Simulation summary

* CaRhZnSi2 in I-4m2: DFT-r2SCAN highest zero-field quadrupole resonance frequency of the Zn nuclei 0.299 MHz, electric field gradient Vzz at Si -1.35 ×10²¹ V/m², asymmetry parameter η of the Si EFG tensor 0.22
* Co3Se4O10Cl2 in C2/m, monoclinic: r2SCAN+U theoretical minimum direct band gap 3.28 eV
* MgCdO2 in R3m: DFT (LDA) shear modulus (VRH average) 28.80 GPa, polycrystalline Young's modulus (Hill) 79.90 GPa, single-crystal elastic constant C11 159.2 GPa, single-crystal elastic constant C12 87.24 GPa, single-crystal elastic constant C13 89.81 GPa
* tremolite Ca2Mg5Si8O22(OH)2: DFT-r2SCAN K/μ 1.43, longitudinal wave velocity 7.48 km/s, vt 4.50 km/s, Debye-averaged speed of sound 4.98 km/s, θD 665 K, minimum lattice thermal conductivity κ_min 1.8 W/(m·K)
* double perovskite Sr2InNbO6 in P21/c, monoclinic, Ti_Nb: r2SCAN with HSE06 band edges (remark: further charges may be stable) full width at half maximum of the emission band at room temperature for electron capture at charge 0 0.64 eV
* Mg6GeO8 in Fm-3m, holes: r2SCAN+SOC maximum S²σ/τ at room temperature 32 ×10¹⁰ W/(m K² s), maximum S²σ/τ at 600 K 52 ×10¹⁰ W/(m K² s), maximum S²σ/τ at 900 K 60 ×10¹⁰ W/(m K² s)
* La8As3Se5 in R-3m, rhombohedral, V_Se× (site 1 of 3), supercell of 32 atoms: DFT-r2SCAN density of states within about 0.4 eV of the Fermi energy 0.504 states/eV per atom
* Mg4PtPdGe2 in P-6m2, hexagonal: DFT-PBEsol lowest optical phonon frequency at Γ (imaginary shown as negative) 69.21 cm⁻¹
* Sc4PdC2 in Cmcm, orthorhombic: DFT-r2SCAN bare plasma frequency ωpl 2.46 eV, vF,rms 2.41 ×10⁵ m/s, ρλ 24.3 ×10⁻¹⁶ Ω m², plasma frequency along the direction where it is lowest 1.64 eV, max. plasma freq. 3.54 eV, resistivity–mean free path product along the best axis 15.3 ×10⁻¹⁶ Ω m²
* BeHg4Se5 in I-4, tetragonal, +1% (001) biaxial strain: DFT-r2SCAN volume 26.6 Å3/atom
* CuMnHfS4 in Imma, orthorhombic: DFT-r2SCAN density ρ 5.29 g cm⁻³, energy relative to competing phases 2 meV per atom, cohesive energy Ec 4.79 eV per atom, electronic density of states at the Fermi level N(EF) 0.08 per eV per atom
* CeEu2TaO6 in P21/c, monoclinic: r2SCAN+U magnetization 1.19 T
* Li2PbNiO4 in Imma, orthorhombic: DFT-HSE06 theoretical minimum direct band gap 2.31 eV, theoretical electronic band gap Eg with SOC included 2.33 eV
* amorphous As36Ge27Te37: r2SCAN+rVV10 (remark: a learned potential made the glass; its conductivities tend to be high) glass-limit thermal conductivity at room temperature from Cahill's formula 0.31 W/(m·K), high-temperature k_min from the Cahill model 0.32 W/(m·K), longitudinal speed of sound 2.58 km/s, transverse acoustic velocity 1.44 km/s
* RbLiTe in P4/nmm, tetragonal: r2SCAN+rVV10 bulk elastic modulus 21 GPa
* chromium(II) telluride in P4/nmm, tetragonal: r2SCAN+rVV10 volume 28.9 Å3/atom [experiment: CrTe (P63/mmc): volume = 21.31 Å³/atom (diffraction)]